Computed values

DFT-HSE06 gives tetragonal TaCl4F in No. 82 a computed direct gap Eg^dir of 4.35 eV, a computed energy gap including spin-orbit interaction of 4.24 eV and a computed spin-orbit-corrected direct band-gap energy of 4.24 eV.
DFT-HSE06 predicts that Sr3ScV2O9 in P-3m1 has a computed direct gap Eg^dir of 1.29 eV.
DFT-HSE06 gives tetragonal Ra2CoF6 in No. 139 a computed direct gap Eg^dir of 5.04 eV and a computed energy gap including spin-orbit interaction of 5.03 eV.
DFT-r2SCAN gives half-Heusler ScPtSb in No. 216 a computed direct gap Eg^dir of 1.07 eV and a computed energy gap including spin-orbit interaction of 0.59 eV.
DFT-HSE06 predicts that monoclinic MgSb2S4 in No. 12 has a computed direct gap Eg^dir of 2.47 eV, a computed energy gap including spin-orbit interaction of 1.94 eV and a computed spin-orbit-corrected direct band-gap energy of 2.43 eV.
DFT-HSE06 gives monoclinic LaBiS3 in No. 14 a computed direct gap Eg^dir of 2.31 eV, a computed energy gap including spin-orbit interaction of 1.94 eV and a computed spin-orbit-corrected direct band-gap energy of 1.97 eV.
DFT-HSE06 predicts that C12H12NaO12Tb in C2221 (remark: 4f levels left out) has a computed direct gap Eg^dir of 3.77 eV.
DFT-r2SCAN predicts that K2Re3C2N2Se5 in P21/c has a computed direct gap Eg^dir of 1.47 eV and a computed energy gap including spin-orbit interaction of 1.40 eV.
DFT-HSE06 predicts that triclinic C14H10N8S2 in No. 2 has a computed direct gap Eg^dir of 3.91 eV and a computed energy gap including spin-orbit interaction of 3.88 eV.
DFT-HSE06 predicts that Cs2LiNpBr6 in Fm-3m has a computed direct gap Eg^dir of 3.71 eV.
DFT-HSE06 gives orthorhombic Ba5P2O2 in No. 69 a computed direct gap Eg^dir of 1.51 eV and a computed energy gap including spin-orbit interaction of 1.42 eV.
DFT-HSE06 gives Sr2Al2SiO7 in P21 a computed direct gap Eg^dir of 6.20 eV, a computed energy gap including spin-orbit interaction of 5.99 eV, a ρ of 3.78 g/cm3 and an energy relative to competing phases of -23 meV/atom. Experiment gives Sr2Al2SiO7 (tetragonal, P-421m) an optical gap of 5.72 eV (powder, host absorption edge, undoped, diffuse reflectance).
DFT-r2SCAN gives tetragonal AgCdAlTe3 in No. 122 a computed direct gap Eg^dir of 1.35 eV.
DFT-HSE06 gives orthorhombic Ni5ZrO4(BO3)2 in No. 26 a computed direct gap Eg^dir of 2.97 eV.
DFT-HSE06 gives BaAc2PtO5 in P4/mbm a computed direct gap Eg^dir of 3.99 eV, a computed energy gap including spin-orbit interaction of 3.45 eV and a computed spin-orbit-corrected direct band-gap energy of 3.67 eV.
DFT-HSE06 gives monoclinic ScB12H12 in No. 15 a computed direct gap Eg^dir of 2.40 eV.
DFT-HSE06 gives orthorhombic Sn2TeI2 in No. 62 a computed direct gap Eg^dir of 1.65 eV.
DFT-HSE06 predicts that monoclinic BiIn3Te6 in No. 11 has a computed direct gap Eg^dir of 0.66 eV, a computed energy gap including spin-orbit interaction of 0.14 eV and a computed spin-orbit-corrected direct band-gap energy of 0.41 eV.
DFT-r2SCAN gives tetragonal CaBi2S2F4 in No. 139 a computed direct gap Eg^dir of 2.50 eV and a computed energy gap including spin-orbit interaction of 1.62 eV.
DFT-HSE06 predicts that monoclinic C12H16CoN2O6 in No. 15 has a computed direct gap Eg^dir of 4.09 eV.
DFT-HSE06 predicts that tetragonal CaO2 in No. 139 has a computed direct gap Eg^dir of 5.05 eV and a computed energy gap including spin-orbit interaction of 5.03 eV.
DFT-HSE06 predicts that cubic Be2C in No. 225 has a computed direct gap Eg^dir of 5.14 eV and a computed energy gap including spin-orbit interaction of 1.91 eV.
r²SCAN+rVV10 predicts that tetragonal ThTeF2 in No. 129 has a computed direct gap Eg^dir of 0.94 eV.
DFT-HSE06 predicts that ZnAl2Se2S2 in Pm has a computed direct gap Eg^dir of 3.00 eV and a computed energy gap including spin-orbit interaction of 3.01 eV.
DFT-HSE06 predicts that monoclinic Rb2Ti2O5 in No. 12 has a computed direct gap Eg^dir of 5.15 eV and a computed energy gap including spin-orbit interaction of 5.15 eV.
DFT-HSE06 predicts that cubic Ba2ZrTiO6 in No. 225 has a computed direct gap Eg^dir of 3.87 eV and a computed energy gap including spin-orbit interaction of 3.85 eV. When Ba2ZrTiO6 (alloy, Pm-3m) is measured, the band gap is 3.3 eV (diffuse reflectance).
DFT-HSE06 predicts that tetragonal SrCoCmO4 in No. 107 has a computed direct gap Eg^dir of 2.69 eV and a computed energy gap including spin-orbit interaction of 2.32 eV.
DFT-HSE06 gives tetragonal Sr2GeO4 in No. 139 a computed direct gap Eg^dir of 5.01 eV.
DFT-r2SCAN gives monoclinic GaZr3N5 in No. 12 a computed direct gap Eg^dir of 0.83 eV.
DFT-HSE06 gives monoclinic FeWCl5 in No. 15 a computed direct gap Eg^dir of 2.97 eV.
DFT-HSE06 predicts that NaCo2FeF8 in Cmmm has a computed direct gap Eg^dir of 2.90 eV.
DFT-HSE06 predicts that ReO3F in P2/c has a computed direct gap Eg^dir of 4.58 eV and a computed energy gap including spin-orbit interaction of 4.48 eV.